Simulation summary

compound; space group; functional; result; lab value
Zr31CrN32; Pm-3m; r2SCAN; "density 7.21 g/cm³; energy above competing phases 29 meV/atom; cohesive energy 7.09 eV/atom; states at Fermi level 0.33 per eV per atom"; -
C14H14N2NiO5S2; P-1; r2SCAN+rVV10; nearest neighbours (Ni–O) 2.03 Å; -
rock-salt CsF; Fm-3m; PET-OMat, Reuss's bound at 300 K, on a structure that the potential relaxed and DFT didn't; bulk modulus 17 GPa; bulk modulus = 25 GPa (295 K, average of room-temperature measurements in Landolt-Börnstein)
manganese germanium diphosphide chalcopyrite; -; HSEsol; computed least direct gap 2.29 eV; -
In7N2PAs4; Imm2; PET-OMAD-S+D3(BJ) (machine-learned potential); bulk modulus 77 GPa; -
Rb5LiSb2; P63/mmc; r2SCAN+rVV10; "mean Bader charge (Rb) 0.69 e; mean Bader charge (Li) 0.84 e; mean Bader charge (Sb) -2.15 e"; -
Mn2Si5N8; P21; r2SCAN; volume 12 Å³ per atom; -
Zr5Sb3; P63/mcm; r2SCAN; "lattice constant a 8.486 Å; lattice constant c 5.790 Å"; a = 8.405, c = 5.764 Å (hexagonal Mn5Si3-type, powder XRD Rietveld refinement)
In2SeS2; I41md; r2SCAN+rVV10; computed band gap 2.1 eV; -
Cu2PS4; I-42m; PET-OMat-S (machine-learned potential); "shear modulus (Hill average) 15.69 GPa; Young's modulus (Hill average) 42.08 GPa; elastic constant C11 56.95 GPa; elastic constant C12 27.99 GPa; elastic constant C13 46.18 GPa; elastic constant C33 66.27 GPa"; -
ZrSc2Ba3O9; P-3m1; HSE06; volume 15 Å³ per atom; -
Pd2Li; R-3m; r2SCAN; net moment 0.0 μB per atom; -